| compound | space group | system | method | theoretical band gap [eV] | experiment |
|---|---|---|---|---|---|
| TlCoInCl6 | C2 | - | HSE06 | 3.8 | - |
| Ba10MnRu4O20 | I4/mmm | - | HSE06 | 0.0 | - |
| Ti4MoAl | P4/mmm | in the unit cell of V4MoAl | OFR2 | 0.0 | - |
| CuSO4 | Pban | - | HSE06 | 3.3 | - |
| Hf2Ge | I4/mcm | under uniaxial strain of +1.5% in the [001] direction, other dimensions fixed | HSE12s+SOC | 0.0 | unstrained Hf2Ge (I4/mcm): band gap = 0 eV (metallic, no gap) |
| Cd2GeON2 | Cc | - | HSE06 | 1.4 | - |
| Li5FeF8 | Cmmm | - | HSE06 | 5.2 | - |
| AgPa2NbO8 | I-4 | - | r²SCAN | 2.1 | - |
| MgZn3O4 | Cm | - | DD-RSH-CAM with spin-orbit coupling | 4.7 | MgZn3O4 (alloy, P63mc): band gap = 3.83 eV (film, optical absorption) |
| Hf4Zr3N | P6322 | - | r²SCAN | 0.0 | - |
| Al2SiO5 | I41/amd | - | DD-r2SCANH | 9.7 | Al2SiO5 (Pnma): band gap = 9.1 eV (single crystal, XPS valence edge plus core-level electron energy loss onset) |
| Mg2Co3Ga5 | C2/c | - | r²SCAN | 0.0 | - |
| TiNi2 | Fd-3m | ε_[001] = +1.6%, uniaxial | HSE06 | 0.0 | - |
| RuTlTeO6 | P312 | (11-20) surface, 10.5 Å film | HISS | 0.3 | - |
| Li2TiN2 | P-3m1 | - | HSE06 | 1.9 | - |
| MoPd12Zn3 | P4/mmm | - | r²SCAN | 0.0 | - |
| NbIr3 | P63/mmc | - | HSE06 | 0.0 | - |
| AgAlSe2 | P-4m2 | +2.4% biaxial strain in the (001) plane, other dimensions held | LDA | 0.6 | unstrained AgAlSe2 (I-42d): band gap = 2.55 eV |
| (NH4)2V(NH3)Cl5 | Pnma | - | HSE06 | 3.0 | - |
| SrGeF | R-3m | - | HISS | 1.4 | - |
| Zn2InBi2 | I4/mmm | - | r2SCAN-L | 0.0 | - |
| Ni5Ag2Sb | I4/mmm | - | LDA | 0.0 | - |
| CoRuIr | Cmcm | - | HSE06 | 0.0 | - |
| Fr2SeI4 | I4/mmm | - | HSE06 | 2.4 | - |
| Zr2VC3 | Immm | in the unit cell of Zr2TiC3 | HSE06 | 0.0 | - |
| Ce3InS6 | P21212 | - | HSE06 | 1.8 | - |
| Ba2Mg12Zn5 | R-3m | - | r²SCAN | 0.0 | - |
| BaCr2O6 | Cmcm | - | r2SCANh | 3.0 | - |
| Zr0.95Ce0.05O2 | P21/c | random alloy | HSE06 | 4.0 | - |
| CsYBeTe3 | Cmcm | - | r2SCAN+rVV10 | 1.6 | - |
| Ba2TiGe2O8 | Cmm2 | - | HSE06 | 5.6 | - |
| Cr2NiB2 | Immm | - | HSE06 | 0.8 | - |